BaCeNiSe4 [P21/m]
functional: r2SCAN+rVV10
formation energy per atom: -1.57 eV atom⁻¹

GaIn2Y2N5 [R-3m, #166], (10-10) biaxial strain, ε = -2.25%
functional: evGW0@r2SCAN
computed lowest direct bandgap: 2.289 eV

Co2PtPdSi2 [P4mm], +2.25% uniaxial strain along [110]
functional: r²SCAN
frequency of the lowest Γ-point optical mode (negative values denote imaginary frequencies): 82.69 cm^-1

CuGeAs2 [I-42d, #122], (101) slab
functional: r²SCAN
surface formation energy: 0.73 J/m²

AgCaBa [I4mm, #107]
functional: r²SCAN
computed band gap: 0.00 eV

AgTe2Se3 [I4/mmm, #139]
functional: r2SCAN+rVV10
remark: elastically unstable
crystallographic density Dx: 6.53 g/cm3

NaLaVO4 [P4/nmm]
functional: PET-OMat-S (machine-learned potential)
remark: not the ground state
volume: 13.3 A^3/atom

VGe2 [I4/mcm, #140]
functional: r²SCAN
unscreened Drude plasma frequency ħω_p: 3.61 eV
smallest principal value of unscreened ħω_p: 3.55 eV
lowest plasmon excitation energy: 18.35 eV
absorptance averaged over the solar spectrum in the opaque limit: 43 %
fraction of daylight transmitted by a 10-nm-thick film: 17 %
energy width ΔE of the hyperbolic window: 0.00 eV

AlZnMgEu [F-43m, #216], at a pressure of 1.5 GPa
functional: PBEsol+SOC
DOS near EF (about ±0.2 eV): 0.967 states/eV per atom
maximum local spin moment: 6.431 μ_B
largest orbital moment magnitude on any atom: 0.361 μ_B

C16H10N4O2 [P-1, #2]
functional: r2SCAN+rVV10
volume: 9.8 A^3/atom

MgNiIr [Imma]
functional: r²SCAN
volume: 14.4 A^3/atom

AlLiSe2 [I-42d, #122]
functional: HSE12
computed lowest direct bandgap: 4.220 eV
hole effective mass (harmonic mean over directions): 0.554 m0
observed: AlLiSe2 (Pna21): band gap = 3.6 eV (powder, optical band gap)

InGa5N6 [P3m1]
functional: GGA-PBEsol
remark: without LO-TO splitting
highest-frequency Γ mode without LO–TO splitting: 717 cm^-1

KCr5Te8 [C2/m]
functional: r2SCAN+rVV10
elastic stiffness C46: 5.5 GPa

CuFrO2 [Cmcm, #63]
functional: r²SCAN
static dielectric constant: 7.2

In2Ba3O5Te [P4/mmm, #123]
functional: r2SCAN shifted to the HSE06 gap
computed optical absorption onset relative to Eg: 1.30 eV
direct absorption onset at α = 10 μm⁻¹: 3.56 eV
direct contribution to the absorption coefficient at 589 nm: 1.7 per μm
ideal solar cell efficiency η (thickness L = 0.5 μm, direct absorption): 8.5 %

Mo4La3O16F [P-1, #2], O_{F} defect
functional: r2SCAN with HSE06 band edges
zero-phonon line (ZPL) for electron capture at q = 0: 3.18 eV
reorganisation energy λ for electron capture by a centre of charge 0: 1.68 eV
⟨ħω⟩ (e⁻ capture, initial q = 0): 51 meV
lower bound to the Huang-Rhys S factor for electron capture at a centre in charge state 0: 33.0
classical electron capture barrier for charge state 0: 0.33 eV
Eem (radiative e⁻ capture, initial charge 0): 1.50 eV

Cu2HgSrAs2 [P-3m1, #164]
functional: PET-OMat-S (machine-learned potential)
remark: without LO-TO splitting
highest-frequency Γ mode without LO–TO splitting: 181 cm^-1

Ga2Mg4Ca [P4_2/mnm, #136]
functional: r²SCAN
EFG tensor eigenvalue Vzz for Ca: -1.11 ×10²¹ V/m²
ηQ(Ca): 0.02
unsigned quadrupole coupling constant (QCC) of Ca: 1.09 MHz
highest pure quadrupole resonance frequency of calcium: 0.234 MHz
EFG tensor eigenvalue Vzz for Mg: 1.09 ×10²¹ V/m²
ηQ(Mg): 0.04

Zn3Mg6Ba2 [P-62m, #189]
functional: r²SCAN
average Bader charge of Ba: 1.15 e
average Bader charge of Mg: 0.71 e
average Bader charge of Zn: -2.18 e

Y3SeS2 [Immm, #71]
functional: r²SCAN
unscreened plasma frequency: 5.61 eV
Fermi velocity vF (rms): 7.65 ×10⁵ m/s
ρλ: 12.9 ×10⁻¹⁶ Ω m²
smallest principal plasma frequency: 4.44 eV
highest plasma frequency ωp in any direction: 6.43 eV
resistivity × MFP along the best axis: 10.3 ×10⁻¹⁶ Ω m²

GaNbTaC [P-3m1, #164]
functional: r²SCAN
volume: 14.3 A^3/atom

Ti2Te3 [C2/m], double counting: fixed, bands: pbesol, kelvin: 600
functional: PBEsol+DMFT at 600 K with a fixed double counting
share of the density of states projected onto magnetic ions at the poorer gap edge in dynamical mean-field theory (0 if there is no gap or a wide band sets it): 0.00 %

ZnCuAuTi [F-43m, #216]
functional: PET-OMat-S (machine-learned potential)
frequency of the lowest Γ-point optical mode (negative values denote imaginary frequencies): 105.4 cm^-1

ZrTi2SiGe5 [C2, #5]
functional: r²SCAN
volume: 16.3 A^3/atom

ZrRu3C [Pm-3m]
functional: r²SCAN
DOS near EF (about ±0.4 eV): 0.314 states/eV per atom

Au2BrI [P-42_1m, #113], at a pressure of 1 GPa
functional: HSE06+D3(BJ)
remark: doubtful: the k-points may have missed a band edge, or a crossing of bands
computed band gap: 2.43 eV

PdNi2F6 [P4_2/mnm, #136], absolute temperature 300 K
functional: r2SCAN+U
a-axis phonon thermal conductivity κph: 8.2 W m-1 K-1
lattice thermal conductivity along the b axis: 8.2 W m-1 K-1
lattice thermal conductivity along the c axis: 10 W m-1 K-1

KSbSe2 [P-1, #2]
functional: HSE06+D3
formation energy per atom: -0.79 eV atom⁻¹

Ti2CuCo3 [P3m1, #156], at a pressure of 4.5 GPa
functional: GGA-PBEsol
volume: 11.8 A^3/atom

Co3Si [Cmcm, #63], double counting: fixed, bands: pbesol, kelvin: 600
functional: PBEsol+DMFT at 600 K with a fixed double counting, paramagnetic
DMFT-calculated electronic gap of the paramagnet: 0.0 eV
correlation-induced mass enhancement calculated with DMFT: 2.02
γ per formula unit (DMFT): 48.4 mJ/(mol K²)
largest long-lived local moment along one axis in paramagnetic DMFT: 0.86 μ_B
largest unscreened (instantaneous) local moment along one axis within DMFT: 1.61 μ_B
observed: Co3Si (phase not stated): band gap = 0 eV (metallic, no gap)

MnSO4 [Cmcm, #63]
functional: vdW-DF3-opt2
formation energy per atom: -1.51 eV atom⁻¹
observed: formation enthalpy = -1064 kJ/mol (298 K)